{"formula": "RbSm3F10 (Fm-3m, 112 atoms per cell, 293 K, diffraction)", "source": "experimental", "conventional cell volume [Å³]": 1667}
{"formula": "Li3Ag (Fm-3m, 16 atoms per cell, X-ray powder diffraction)", "source": "experimental", "conventional cell volume [Å³]": 276.5}
{"formula": "YbAgSn (P-6m2, Z = 3, X-ray diffraction)", "source": "experimental", "conventional cell volume [Å³]": 216.2}
{"formula": "Mn3Si (cubic DO3 (ordered Fe3Al type), Fm-3m, 16 atoms per cell, powder X-ray diffraction)", "source": "experimental", "conventional cell volume [Å³]": 187.3}
{"formula": "NaF (villiaumite, Fm-3m, 8 atoms per cell, annealed)", "source": "experimental", "conventional cell volume [Å³]": 99.12}
{"formula": "NdCoO3 (orthorhombic perovskite, Pnma, Z = 4, 300 K, Pnma setting, synchrotron X-ray powder diffraction)", "source": "experimental", "conventional cell volume [Å³]": 215.5}
{"formula": "NiS2 (vaesite, Pa-3, 12 atoms per cell)", "source": "experimental", "conventional cell volume [Å³]": 182.1}
{"formula": "Cs2NaCrF6 (R-3m, hexagonal axes, Z = 6, diffraction)", "source": "experimental", "conventional cell volume [Å³]": 1013}
{"formula": "C12H32O9N2 (C2, 110 atoms per cell, 120 K, diffraction)", "source": "experimental", "conventional cell volume [Å³]": 907.7}
{"formula": "VC (face-centred cubic, Fm-3m, 8 atoms per cell)", "source": "experimental", "conventional cell volume [Å³]": 72.46}
{"formula": "Co3O4 (cubic, Fd-3m, Z = 8)", "source": "experimental", "conventional cell volume [Å³]": 528.2}
{"formula": "C (R-3m, hexagonal axes, 180 atoms per cell, diffraction)", "source": "experimental", "conventional cell volume [Å³]": 1791}
{"formula": "YRuO3 (Pnma, Z = 4, 300 K, synchrotron X-ray powder refinement)", "source": "experimental", "conventional cell volume [Å³]": 229.2}
{"formula": "Cs2KBiF6 (Fm-3m, Z = 4, diffraction)", "source": "experimental", "conventional cell volume [Å³]": 873.2}
{"formula": "C10H7F2IN2O (P-1, Z = 2, 150 K, diffraction)", "source": "experimental", "conventional cell volume [Å³]": 547.3}
{"formula": "NHS (Pnma, Z = 16, diffraction)", "source": "experimental", "conventional cell volume [Å³]": 639.4}
{"formula": "Yb4Bi3 (I-43d, Z = 4)", "source": "experimental", "conventional cell volume [Å³]": 877}
{"formula": "Sr2P3Pd3 (Pmmm, Z = 4, diffraction)", "source": "experimental", "conventional cell volume [Å³]": 605.3}
{"formula": "Mg2Zn11 (cubic Mg2Zn11 type (cP39), Pm-3, 39 atoms per cell, crystal structure determination quoted from the literature)", "source": "experimental", "conventional cell volume [Å³]": 625.5}
{"formula": "BaGaBO3F2 (P63/m, Z = 2, single crystal, single-crystal X-ray diffraction)", "source": "experimental", "conventional cell volume [Å³]": 200.6}
{"formula": "Sr3BPO3 (P63/mmc, 16 atoms per cell, diffraction)", "source": "experimental", "conventional cell volume [Å³]": 304.3}
{"formula": "NaMgH3 (Pnma, 20 atoms per cell, diffraction)", "source": "experimental", "conventional cell volume [Å³]": 227.6}
{"formula": "C3H5O3N (P21/c, 48 atoms per cell, 105 K, diffraction)", "source": "experimental", "conventional cell volume [Å³]": 433.7}
{"formula": "Er3CrS6 (Pnnm, Z = 4, 293 K, diffraction)", "source": "experimental", "conventional cell volume [Å³]": 779.1}
{"formula": "Hg(CN)2 (tetragonal, I-42d, Z = 8)", "source": "experimental", "conventional cell volume [Å³]": 834}
{"formula": "V5Sb4 (Ti5Te4 type, I4/m, Z = 2)", "source": "experimental", "conventional cell volume [Å³]": 336.8}
{"formula": "Bi2Rb (C15 Cu2Mg type, Fd-3m, Z = 8)", "source": "experimental", "conventional cell volume [Å³]": 885}
{"formula": "Mg2SiO4 (γ (spinel), Fd-3m, 56 atoms per cell)", "source": "experimental", "conventional cell volume [Å³]": 523.6}
{"formula": "V2PC (P63/mmc, 8 atoms per cell, powder X-ray diffraction)", "source": "experimental", "conventional cell volume [Å³]": 89.63}
{"formula": "NaTcO4 (scheelite, I41/a, 24 atoms per cell, X-ray diffraction)", "source": "experimental", "conventional cell volume [Å³]": 338.3}
{"formula": "Rb2HgO2 (I4/mmm, 10 atoms per cell, diffraction)", "source": "experimental", "conventional cell volume [Å³]": 243.9}
{"formula": "VN (NaCl type, Fm-3m, Z = 4)", "source": "experimental", "conventional cell volume [Å³]": 72.51}